First-principles data

| Crystal | Symmetry | experimental value | Method | Result |
|---|---|---|---|---|
| C₈H₂₄O₄P₂S | P4₂/nmc, #137 | - | r2SCAN+rVV10 shifted to the HSE06 gap | refractive index at long wavelengths 1.62; electronic permittivity 2.61; refractive index at 589 nm 1.63; birefringence at long wavelengths 0.015; birefringence at 589 nm 0.016; Abbe number 65 |
| MgSr₂AsP | Cmc2₁, #36 | - | r2SCAN+rVV10 shifted to the HSE06 gap | refractive index at long wavelengths 2.70; electronic permittivity 7.30; refractive index at 589 nm 3.16; birefringence at long wavelengths 0.044; birefringence at 589 nm 0.159; onset of direct absorption at 1 per μm 1.99 eV |
| NpKCsS₃ | C2/c, #15 | - | r2SCAN+rVV10 shifted to the HSE06 gap | refractive index at long wavelengths 2.05; electronic permittivity 4.19; refractive index at 589 nm 2.26; birefringence at long wavelengths 0.281; birefringence at 589 nm 0.593; onset of direct absorption at 1 per μm 2.36 eV |
| MnH₂I₅ | P1, #1 | - | r2SCAN+U+rVV10 shifted to the HSE06 gap | refractive index at long wavelengths 2.82; electronic permittivity 7.97; birefringence at long wavelengths 1.485; birefringence at 589 nm 0.955; onset of direct absorption at 1 per μm 0.93 eV |
| Pb2ZrTiO6 | Cm | PbZr0.5Ti0.5O3 (alloy, P4mm): refractive index = 2.54 (film, ellipsometry at 633 nm); PbZr0.5Ti0.5O3 (perovskite, P4mm): electronic permittivity = 5.64 (film, spectroscopic ellipsometry) | r2SCAN shifted to the HSE06 gap | refractive index at long wavelengths 2.35; electronic permittivity 5.52; refractive index at 589 nm 2.44; birefringence at long wavelengths 0.097; birefringence at 589 nm 0.115; Abbe number 21 |
| CaSc2O4 | Pnma | - | r2SCAN shifted to the HSE06 gap | refractive index at long wavelengths 1.97; electronic permittivity 3.89; refractive index at 589 nm 2.01; birefringence at long wavelengths 0.049; birefringence at 589 nm 0.053; Abbe number 41 |
| zinc arsenide | P4₂/nmc, #137 | - | r2SCAN shifted to the HSE06 gap | refractive index at long wavelengths 3.62; electronic permittivity 13.1; refractive index at 589 nm 4.72; birefringence at long wavelengths 0.016; birefringence at 589 nm 0.089; onset of direct absorption at 1 per μm 1.16 eV |
| RuMg₂CaH₈ | P3̄m1, #164 | - | r2SCAN shifted to the HSE06 gap | refractive index at long wavelengths 2.07; electronic permittivity 4.27; refractive index at 589 nm 2.12; birefringence at long wavelengths 0.025; birefringence at 589 nm 0.027; Abbe number 26 |
| Bi₂Tl₄S₅ | Pnma, #62 | - | r2SCAN+rVV10 shifted to the HSE06 gap | refractive index at long wavelengths 3.45; electronic permittivity 11.9; refractive index at 589 nm 4.52; birefringence at long wavelengths 0.060; birefringence at 589 nm 0.214; onset of direct absorption at 1 per μm 1.72 eV |
| NiTlNaCl₆ | P3̄1c, #163 | - | r2SCAN+U+rVV10 shifted to the HSE06 gap | refractive index at long wavelengths 1.90; electronic permittivity 3.62; refractive index at 589 nm 1.96; birefringence at long wavelengths 0.057; birefringence at 589 nm 0.068; Abbe number 19 |
| CuDyCaSe₃ | Cmcm, #63 | - | r2SCAN shifted to the HSE06 gap | refractive index at long wavelengths 2.62; electronic permittivity 6.86; refractive index at 589 nm 2.86; birefringence at long wavelengths 0.057; birefringence at 589 nm 0.073; onset of direct absorption at 1 per μm 2.48 eV |
| P₂Te₃O₁₁ | P2₁/c, #14 | - | r2SCAN shifted to the HSE06 gap | refractive index at long wavelengths 1.92; electronic permittivity 3.70; refractive index at 589 nm 1.97; birefringence at long wavelengths 0.101; birefringence at 589 nm 0.115; Abbe number 30 |
| Au₃K₂RbSb₂ | R3̄m, #166 | - | r2SCAN shifted to the HSE06 gap with spin–orbit coupling | refractive index at long wavelengths 3.19; electronic permittivity 10.2; refractive index at 589 nm 4.38; birefringence at long wavelengths 0.100; birefringence at 589 nm 0.493; onset of direct absorption at 1 per μm 1.24 eV |
| OsBr4 | Pbca | - | r2SCAN+rVV10 shifted to the HSE06 gap | refractive index at long wavelengths 3.08; electronic permittivity 9.50; refractive index at 589 nm 2.50; birefringence at long wavelengths 0.935; birefringence at 589 nm 1.056; onset of direct absorption at 1 per μm 0.98 eV |
| Ni₂Li₃SbO₆ | C2/m, #12 | - | r2SCAN+U shifted to the HSE06 gap | refractive index at long wavelengths 1.89; electronic permittivity 3.59; refractive index at 589 nm 1.93; birefringence at long wavelengths 0.073; birefringence at 589 nm 0.081; Abbe number 40 |
| ZnTlSbCl₆ | P312, #149 | - | r2SCAN+rVV10 shifted to the HSE06 gap | refractive index at long wavelengths 2.02; electronic permittivity 4.06; refractive index at 589 nm 2.10; birefringence at long wavelengths 0.023; birefringence at 589 nm 0.022; Abbe number 16 |
| Lu₂Te₅O₁₃ | P1̄, #2 | - | r2SCAN+rVV10 shifted to the HSE06 gap | refractive index at long wavelengths 2.10; electronic permittivity 4.42; refractive index at 589 nm 2.16; birefringence at long wavelengths 0.056; birefringence at 589 nm 0.064; Abbe number 25 |
| Sr2CeNpP4 | P2/m | - | r2SCAN+rVV10 shifted to the HSE06 gap | refractive index at long wavelengths 3.64; electronic permittivity 13.2; refractive index at 589 nm 3.21; birefringence at long wavelengths 0.559; birefringence at 589 nm 0.141; onset of direct absorption at 1 per μm 1.01 eV |
| CoMg₁₄CuO₁₆ | Pmmm, #47 | - | r2SCAN+U shifted to the HSE06 gap | refractive index at long wavelengths 1.75; electronic permittivity 3.06; refractive index at 589 nm 1.80; birefringence at long wavelengths 0.156; birefringence at 589 nm 0.246; Abbe number 13 |
| Rb₄OICl | Cmcm, #63 | - | r2SCAN+rVV10 shifted to the HSE06 gap | refractive index at long wavelengths 1.64; electronic permittivity 2.69; refractive index at 589 nm 1.68; birefringence at long wavelengths 0.033; birefringence at 589 nm 0.056; onset of direct absorption at 1 per μm 2.52 eV |
| C₆H₄Cl₂O₂ | P2₁/c, #14 | - | r2SCAN+rVV10 shifted to the HSE06 gap | refractive index at long wavelengths 1.81; electronic permittivity 3.26; refractive index at 589 nm 1.85; birefringence at long wavelengths 0.459; birefringence at 589 nm 0.510; Abbe number 23 |
| Fe₂AcTlO₆ | Imm2, #44 | - | r2SCAN+U shifted to the HSE06 gap | refractive index at long wavelengths 2.42; electronic permittivity 5.85; refractive index at 589 nm 2.63; birefringence at long wavelengths 0.090; birefringence at 589 nm 0.089; onset of direct absorption at 1 per μm 2.45 eV |
| Ga₂PdNiTi₂Li₂ | P4̄m2, #115 | - | r2SCAN shifted to the HSE06 gap | refractive index at long wavelengths 4.60; electronic permittivity 21.1; refractive index at 589 nm 5.26; birefringence at long wavelengths 0.065; birefringence at 589 nm 0.388; onset of direct absorption at 1 per μm 1.37 eV |
| V₂U₃Li₂O₁₅ | I4₁/amd, #141 | - | r2SCAN shifted to the HSE06 gap | refractive index at long wavelengths 1.94; electronic permittivity 3.78; refractive index at 589 nm 2.00; birefringence at long wavelengths 0.086; birefringence at 589 nm 0.098; Abbe number 24 |